Calculated properties

Calculations on the BaTl₂(10-12) surface [P6₃/mmc] with r2SCAN+rVV10 yield a surface energy per unit area of 0.61 J/m².
With MACE-MPA-0 (machine-learned potential), we obtain for Sr₃PbO₄ [Pm-3m] (remark: without LO-TO splitting) an ω_max(Γ) of 260 cm-1.
Calculations on MoPt2-type VPt₂ with the RPA on formation and cohesion (on r2SCAN's orbitals) yield a ΔE_f^RPA of -0.578 eV/atom. Experiment gives it a formation enthalpy of -111.6 kJ/mol (direct synthesis calorimetry at 1473 K).
With r2SCAN+rVV10, we obtain for monolayer MoTe2 on Pt3Sn(111) an ideal work of separation (unrelaxed) of 1.122 J/m², a vertical separation d_z at the interface of 2.726 Å, a WF of the contact of 5.263 eV and a vacuum level shift on adding the 2D layer of -0.945 eV.
With r2SCAN, we obtain for TiCoPd [C2/m] a maximum integrated spin magnetization within an atomic sphere of 1.65 μ_B.
With r2SCAN + spin-orbit coupling, we obtain for free holes in SrSi₂O₅ [Cmce] a Seebeck coefficient at 900 K and a carrier concentration of 1e+18 cm⁻³ of 773 μV K⁻¹, a Seebeck coefficient at 900 K and a carrier concentration of 1e+19 cm⁻³ of 575 μV K⁻¹, a Seebeck coefficient at 900 K and a carrier concentration of 1e+20 cm⁻³ of 377 μV K⁻¹ and a Seebeck coefficient at 900 K and a carrier concentration of 1e+21 cm⁻³ of 187 μV K⁻¹.
Calculations on free holes in HgZnS₂ [Pmn2₁] with HSE06 + spin-orbit coupling yield a maximum S²σ/τ at 600 K for abs(S) ≥ 100 μV/K of 19 ×10¹⁰ W/(m K² s).
Calculations on Nb₃Fe [C2/m] with BEEF-vdW (remark: doubtful) yield an average volume per atom of 16.3 Å3/atom.
With r2SCAN, we obtain for Sm₃WO₆(BO₃) [P6₃] (at T = 600 K) a median mean free path (MFP) of heat-conducting phonons of 14 nm, a median v_g of heat-carrying phonons of 2.6 km s⁻¹ and a median τ of heat-carrying phonons of 4.7 ps.
With r2SCAN, we obtain for MnGeO [Imm2] a vibrational Helmholtz free energy at 50 K of 39 meV per atom, a vibrational Helmholtz free energy at 100 K of 35 meV per atom, a vibrational Helmholtz free energy at 200 K of 18 meV per atom, a vibrational Helmholtz free energy at 298 K of -9 meV per atom, a vibrational Helmholtz free energy at 600 K of -132 meV per atom and a vibrational Helmholtz free energy at 1000 K of -354 meV per atom.
Calculations on Fe₇Si₄O₁₆ [P2₁/c] with r2SCAN+U yield an electron effective mass along b of 33 m0.
Calculations on Rb₃PtO₂ [Pnnm] with HSE06 yield a calculated bandgap energy of 1.67 eV.
Calculations on CuAlF₆ [R-3] with r2SCAN yield a K/μ of 0.95, a compressional wave velocity of 5.81 km s⁻¹, a S-wave velocity V_S of 3.84 km s⁻¹, an average sound velocity of 4.21 km s⁻¹, a Debye temperature (Θ_D) of 570 K and a minimum lattice thermal conductivity κ_min of 1.6 W/m-K.
Calculations on Sr₅Ge₄ [Pnma] with r2SCAN yield a net magnetic moment μ of 0.18 μ_B/atom.
Calculations on B3 beryllium sulfide with r2SCAN yield a CBM effective mass of 0.37 m0.
Calculations on BaMn₂Bi₂ [I4/mmm] (external pressure of 0.5 GPa) with HISS yield an average volume per atom of 30.7 Å3/atom.